Calculated properties

rhombohedral Ag₃BiTe₃ (R3̄, rhombohedral)
functional: r²SCAN+rVV10
total magnetic moment per atom: 0.00 Bohr magnetons per atom

CePt (Cmcm), +3.6% uniaxial strain along [100], other dimensions held
functional: PBEsol
total magnetic moment per atom: 0.25 Bohr magnetons per atom

rhombohedral Sc₂MgHf₂ (R3̄m, rhombohedral)
functional: r²SCAN
total magnetic moment per atom: 0.00 Bohr magnetons per atom

orthorhombic HfTi₂VO₈ (C222, orthorhombic), ε_biax = +1.6% in the (100) plane
functional: PBEsol
total magnetic moment per atom: 0.08 Bohr magnetons per atom

rhombohedral NdCuO₃ (R3̄c, rhombohedral)
functional: r²SCAN+U
remark: 4f moments left out
total magnetic moment per atom: 0.00 Bohr magnetons per atom

monoclinic Pd₅IrTe₄ (C2, monoclinic)
functional: r²SCAN
total magnetic moment per atom: 0.00 Bohr magnetons per atom

trigonal PdCrPaO₆ (P3̄1c, trigonal)
functional: r²SCAN
total magnetic moment per atom: 0.00 Bohr magnetons per atom

KAuTe (P63/mmc)
functional: r²SCAN+rVV10
total magnetic moment per atom: 0.00 Bohr magnetons per atom

triclinic KNaMnSe₃ (P1̄, triclinic)
functional: r²SCAN+rVV10
total magnetic moment per atom: 0.50 Bohr magnetons per atom

tetragonal Y₂Ti₂GeSi (P4mm, tetragonal)
functional: r²SCAN
total magnetic moment per atom: 0.00 Bohr magnetons per atom

LaCo2As2 (I4/mmm)
functional: r²SCAN
total magnetic moment per atom: 0.41 Bohr magnetons per atom
expt.: net moment 0.176 μB/atom (with 1.98 Co atoms per formula unit, at 10 K, from the magnetisation in a field, on a polycrystal)

cubic Ta₅Mn₂₄ (I4̄3m, cubic)
functional: r²SCAN
total magnetic moment per atom: 0.00 Bohr magnetons per atom

LiY2RuO6 (C2/m), at 5 GPa
functional: WC
total magnetic moment per atom: 0.30 Bohr magnetons per atom

Sr3LaH9 (Pm-3m)
functional: r²SCAN
total magnetic moment per atom: 0.00 Bohr magnetons per atom

Ti3VCo4 (P4/mmm)
functional: r²SCAN
total magnetic moment per atom: 0.60 Bohr magnetons per atom

cubic HfMn₄Ga (F4̄3m, cubic)
functional: r²SCAN
total magnetic moment per atom: 0.00 Bohr magnetons per atom

HfCu23Al8 (Fm-3m)
functional: r²SCAN
total magnetic moment per atom: 0.00 Bohr magnetons per atom

monoclinic ScVO₄ (scandium orthovanadate) (P2/c, monoclinic)
functional: r²SCAN
total magnetic moment per atom: 0.00 Bohr magnetons per atom

monoclinic NaVS₂F₂ (P2₁/m, monoclinic)
functional: r²SCAN
total magnetic moment per atom: 0.00 Bohr magnetons per atom

monoclinic AgCdAlTe₃ (Cm, monoclinic)
functional: HSEsol
total magnetic moment per atom: 0.00 Bohr magnetons per atom

monoclinic C₄H₈Cl₄O₂Re (C2/c, monoclinic)
functional: r²SCAN+rVV10
total magnetic moment per atom: 0.00 Bohr magnetons per atom

orthorhombic CaCdSnGeTe₄ (Pmmm, orthorhombic)
functional: r²SCAN+rVV10
total magnetic moment per atom: 0.00 Bohr magnetons per atom

rhombohedral ZnMnSn₂O₆ (R3, rhombohedral)
functional: r²SCAN+U
total magnetic moment per atom: 0.00 Bohr magnetons per atom

orthorhombic LiAgCuCl₄ (Imma, orthorhombic)
functional: r²SCAN+U
total magnetic moment per atom: 0.00 Bohr magnetons per atom